{"compound": "Fe5Ir", "space_group": "Cmmm", "method": "PBEsol+DMFT", "largest screened d-shell local moment in the paramagnetic phase [μB]": 2.233, "max. d-shell μ_inst [μB]": 2.591}
{"compound": "H", "space_group": "Pa-3", "method": "HSE06+D3", "computed minimum direct band gap [eV]": 11.47, "experiment": "H2 (P63/mmc): band gap = 14.5 eV (vacuum-ultraviolet absorption)"}
{"compound": "MnSb2F12", "space_group": "P-1", "method": "r2SCAN+U+rVV10", "slope of E_g versus pressure [meV/GPa]": -80.6, "computed dE_g/d ln V [eV]": 2.02, "computed logarithmic volume derivative of the minimum direct bandgap [eV]": 1.99, "d ln M/d ln V": 0.00, "incompressibility K [GPa]": 25.0}
{"compound": "ScRh3Si2", "space_group": "Imma", "method": "DFT-r2SCAN", "average partial charge on scandium by Bader partitioning [e]": 1.70, "average partial charge on rhodium by Bader partitioning [e]": -1.00, "average partial charge on silicon by Bader partitioning [e]": 0.65}
{"compound": "CuPN2", "space_group": "I-42d", "system": "Cu vacancy, in equilibrium with the host's decomposition products", "method": "r2SCAN with HSE06 band edges", "remark": "further charges may be stable", "defect formation energy at mid-gap [eV]": -0.68}
{"compound": "Ca3AsBr3", "space_group": "Pm-3m", "system": "free carriers (electrons)", "method": "r2SCAN+SOC", "Seebeck coefficient (1e+18 cm⁻³ doping, 900 K) [μV K⁻¹]": -668, "Seebeck coefficient (1e+19 cm⁻³ doping, 900 K) [μV K⁻¹]": -471, "Seebeck coefficient (1e+20 cm⁻³ doping, 900 K) [μV K⁻¹]": -276, "Seebeck coefficient (1e+21 cm⁻³ doping, 900 K) [μV K⁻¹]": -110}
{"compound": "LaAu3In7", "space_group": "R-3c", "method": "DFT-r2SCAN", "bare plasma frequency ω_pl [eV]": 3.43, "v_F,rms [×10⁵ m/s]": 6.86, "bulk resistivity × electron mean free path [×10⁻¹⁶ Ω m²]": 30.3, "lowest free-carrier plasma energy [eV]": 2.12, "maximum plasma energy ħω_p [eV]": 3.93, "ρ × λ (best axis) [×10⁻¹⁶ Ω m²]": 23.8}
{"compound": "SnC", "space_group": "R-3m", "method": "r2SCAN+rVV10", "net spin moment [μB/atom]": 0.00}